1. Na₃Bi (P3̄c1, #165): HSE06 calculated minimum direct energy gap 0.186 eV; vs experimental value: Na3Bi (P63/mmc): band gap = 0.36 eV (film, 1 layer, 5 K, scanning tunnelling spectroscopy)